Calculated properties

Calculations on Ca₂VO₃ (space group P-3m1) with r2SCAN+U yield an atomic volume of 12.3 Å³ per atom. Calculations on BaCaIn2I6 (space group R3) with r2SCAN+rVV10 yield an atomic volume of 46.0 Å³ per atom. With r2SCAN+rVV10, we obtain for CaTeO3·H2O (space group P21/c) an atomic volume of 12.3 Å³ per atom. With r2SCAN+D3(BJ), we obtain for PNBr2 (space group Cmc21) an atomic volume of 27.4 Å³ per atom. Experimentally, PNBr2 (Pnma) has a volume of 26.63 Å³/atom (diffraction). With r²SCAN, we obtain for PdPtGa (space group Pnma) an atomic volume of 14.7 Å³ per atom. With r²SCAN, we obtain for tetragonal GeP (space group I4mm) an atomic volume of 17.8 Å³ per atom. When GeP (C2/m) is measured, the volume is 20.75 Å³/atom (90 K, diffraction). Calculations on YAgSe₂ (space group P-42₁m) with SevenNet-0 (machine-learned potential) yield an atomic volume of 25.2 Å³ per atom. With r²SCAN, we obtain for Sr2Fe2Ge2N (space group C2/m) an atomic volume of 19.6 Å³ per atom. Calculations on UBC (space group Cmcm) with PET-OMat-S (machine-learned potential) yield an atomic volume of 11.8 Å³ per atom. Calculations on CaHfNi₂Al₄ (space group Amm2) with r²SCAN yield an atomic volume of 16.5 Å³ per atom. With PET-MAD-S 1.6+D3(BJ) (machine-learned potential), we obtain for 2H-WS₂ (space group P6₃/mmc) an atomic volume of 18.0 Å³ per atom. Experimentally, it has a volume of 17.68 Å³/atom (diffraction). Calculations on LaNiAl (space group C2/m) with GGA-PBEsol yield an atomic volume of 20.2 Å³ per atom. With vdW-DF3-opt2, we obtain for L21-Ni₂TiAl an atomic volume of 12.6 Å³ per atom. With PET-OMat-S+D3(BJ) (machine-learned potential), we obtain for Hg₄CdSeTe₄ (space group R3m) an atomic volume of 34.0 Å³ per atom. Calculations on K₂HgSiSSe₃ (space group Cm) with HSE yield an atomic volume of 28.7 Å³ per atom. Calculations on SrMgGe (space group Pnma) with LDA yield an atomic volume of 24.2 Å³ per atom. With MACE-MPA-0 (machine-learned potential), we obtain for CaLaSn₄ (space group F-43m) an atomic volume of 29.3 Å³ per atom. Calculations on Na₂MnUN₄ (space group P2/m) with r²SCAN yield an atomic volume of 12.4 Å³ per atom. With r²SCAN, we obtain for CaMgGe3 (space group Pmn21) an atomic volume of 24.5 Å³ per atom. Calculations on Au₃SF₂ (space group Immm) (+1.6% strain applied along the [100] axis) with HSE06+D3(BJ) yield an atomic volume of 16.5 Å³ per atom. Calculations on Ta2W5 (space group I4/mmm) with r²SCAN yield an atomic volume of 16.4 Å³ per atom. With LDA, we obtain for LaAu₂Al (space group R-3m) an atomic volume of 21.6 Å³ per atom. Calculations on reedmergnerite (NaSi₃BO₈) with r2SCAN+D4 yield an atomic volume of 11.2 Å³ per atom. In experiments on NaSi3BO8 (P-1), the volume is 11.33 Å³/atom (diffraction). With r²SCAN, we obtain for RbZn2(HPO4)(PO4) (space group P-1) an atomic volume of 14.8 Å³ per atom. In the lab, it shows a volume of 14.92 Å³/atom (298 K, diffraction).